{"formula": "CaCuScS3 (calcium copper scandium sulfide)", "sg": "Pnma", "xc": "r2SCAN meta-GGA", "calculated band-gap energy [eV]": 1.14}
{"formula": "Sr2Y3N3H4", "sg": "I4/mmm", "xc": "HSE06 hybrid DFT", "calculated lowest direct bandgap [eV]": 1.39}
{"formula": "TiSi2O6", "sg": "C2/c", "case": "Al on Si's site", "xc": "r²SCAN with HSE06 band edges", "remark": "further charges may be stable", "(0/−1) level relative to the valence band maximum [eV]": 1.59, "(0/−1) level's depth below the conduction band minimum [eV]": 3.62}
{"formula": "Al2TiO5 (aluminum titanium oxide)", "sg": "Cmcm", "case": "same cell size and shape as Sc2TiO5", "xc": "vdW-DF-C09", "calculated band-gap energy [eV]": 2.81}
{"formula": "Co2HfGe (cobalt hafnium germanide)", "sg": "Fm-3m", "xc": "r2SCAN meta-GGA", "rigidity modulus [GPa]": 81.2, "Young's modulus [GPa]": 213, "Poisson ratio (ν)": 0.31, "crystal density [g/cm³]": 11.4, "bulk modulus B [GPa]": 190, "universal anisotropy index A^U": 0.25}
{"formula": "FrCrF6", "sg": "C2/m", "xc": "r²SCAN+U", "shortest Cr–F bond length [Å]": 1.76, "shortest Fr–F bond length [Å]": 3.17}
{"formula": "MgZrCd", "sg": "P4/nmm", "xc": "GGA-PBEsol", "frequency of the lowest Γ-point optical mode (negative values denote imaginary frequencies) [cm-1]": 57.55, "phonon-induced electrical resistivity parallel to the basal plane at 300 K [μΩ cm]": 19.27, "phonon-limited electrical resistivity ρc at 300 K [μΩ cm]": 53.13, "λ": 0.581, "mean free path of electrons at 300 K [nm]": 9.289}
{"formula": "ordered W0.5Mo0.5Se2", "sg": "P-6m2", "case": "conduction-band electrons", "xc": "r²SCAN + SOC", "remark": "The undoped crystal's own electrons and holes change the coefficient by 10 μV/K or more up to 10¹⁸ per cm³ at 900 K, and the second set's often at heavier doping and lower temperature too. Those values hang on the gap, and on giving electrons and holes the same relaxation time. r2SCAN usually makes a gap too narrow. HSE06 gives these bands a gap of 1.27 eV", "peak relaxation-time-normalized power factor at 300 K [×10¹⁰ W/(m K² s)]": 23, "peak relaxation-time-normalized power factor at 600 K [×10¹⁰ W/(m K² s)]": 50, "peak relaxation-time-normalized power factor at 900 K [×10¹⁰ W/(m K² s)]": 65}
{"formula": "InSbSeS2", "sg": "P21/m", "xc": "r²SCAN+rVV10", "effective mass of electrons in the layer plane [mₑ]": 0.29, "electron DOS effective mass [mₑ]": 1.1, "effective conduction band density of states (300 K) [cm^-3]": 3e+19, "E_CB2 − E_CB1 [eV]": 0.45, "hole effective mass mp* [mₑ]": 0.53, "effective mass of holes within the layers [mₑ]": 0.50}
{"formula": "low quartz (SiO2)", "case": "fluorine–carbon defect pair (F_i–C_O)", "xc": "HSE06 hybrid DFT", "remark": "C_O–F_i(+3) can rearrange into a lower defect; C_O–F_i(+3) may not be converged; C_O–F_i can rearrange into a lower defect; the host may rearrange around C_O–F_i(+3)", "metastable (+3/+2) level relative to the valence band maximum [eV]": 1.77, "metastable (+3/+2) level's depth below the conduction band minimum [eV]": 6.01}
{"formula": "BaCu2AlS4", "sg": "I-42m", "xc": "vdW-DF2", "volume per atom [Å³/atom]": 23.0}
{"formula": "Li2Ba2ThS5", "sg": "C2/m", "xc": "r²SCAN+rVV10", "effective mass of electrons [mₑ]": 0.62}
{"formula": "intermetallic SrRuIrGa2", "sg": "I-4m2", "xc": "r2SCAN meta-GGA", "worst-axis ρ0λ [×10⁻¹⁶ Ω m²]": 32.1}
{"formula": "CaLuGaO4", "sg": "Pnma", "xc": "r2SCAN meta-GGA", "effective mass of electrons [mₑ]": 0.43}
{"formula": "TlSc2F7 (thallium scandium fluoride)", "sg": "Cmmm", "xc": "r²SCAN shifted to the HSE06 gap", "a-axis refractive index at 589 nm": 1.66, "RI at 589 nm (along b)": 1.65, "refractive index along the c axis at 589 nm": 1.64}
{"formula": "Rh2MoO6 (rhodium molybdenum oxide)", "sg": "P4_2/mnm", "xc": "r2SCAN meta-GGA", "volume per atom [Å³/atom]": 10.7, "measured": "volume 10.68 Å³/atom (diffraction)"}
{"formula": "intermetallic IrBi2", "sg": "Pnnm", "xc": "r²SCAN+rVV10", "interband contribution to ε2 at 3 eV": 26, "interband contribution to ε2 at 5 eV": 9.2}
{"formula": "CuCd2GaS4", "sg": "Cm", "case": "(010) surface, 9.7 Å film", "xc": "GGA-PBEsol", "calculated band-gap energy [eV]": 0.85}
{"formula": "Ba2Pt6CuSi (barium platinum copper silicide)", "sg": "R-3m", "xc": "r2SCAN meta-GGA", "K0 [GPa]": 122}
{"formula": "Zn2Cu", "sg": "P4/nmm", "case": "-1.2% biaxial strain in the (001) plane", "xc": "HISS", "frequency of the lowest Γ-point optical mode (negative values denote imaginary frequencies) [cm-1]": 82.77}
{"formula": "Ca5Sn2As6 (calcium tin arsenide)", "sg": "Pbam", "case": "tin-site vacancy (VSn)", "xc": "r²SCAN+rVV10 with HSE06 band edges", "zero-phonon energy for hole capture at a centre of charge +1 [eV]": 0.48, "dFC (hole capture, initial charge state +1) [eV]": 0.20, "mean phonon energy ħω for hole capture at q = +1 [meV]": 21, "lower limit on the Huang–Rhys factor for hole capture by a center of charge +1": 9.6, "classical barrier for nonradiative hole capture in charge state +1 [eV]": 0.09, "emission maximum assuming radiative hole capture by a center of charge +1 [eV]": 0.27}
{"formula": "rock-salt SnSb", "sg": "Fm-3m", "xc": "r²SCAN+rVV10", "rigidity modulus [GPa]": 33.4, "Young's modulus [GPa]": 84.9, "Poisson ratio (ν)": 0.27, "crystal density [g/cm³]": 7.02, "bulk modulus B [GPa]": 61.3, "universal anisotropy index A^U": 1.4, "measured": "density 6.94 g/cm³ (B1)"}
{"formula": "CaAl2Ge2O8", "sg": "P-3", "case": "T = 600 K", "xc": "r2SCAN meta-GGA", "frequency at which the normalised accumulated lattice thermal conductivity reaches 50% [cm-1]": 65, "frequency at which the normalised accumulated lattice thermal conductivity reaches 90% [cm-1]": 251}
{"formula": "TlErTe2 (thallium erbium telluride)", "sg": "R-3m", "xc": "r²SCAN+rVV10", "remark": "4f levels left out", "band gap pressure coefficient [meV/GPa]": -143, "calculated volume deformation potential of the band gap aV [eV]": 5.34, "calculated derivative of the smallest direct gap with respect to ln V [eV]": 3.87, "bulk modulus B [GPa]": 37.2}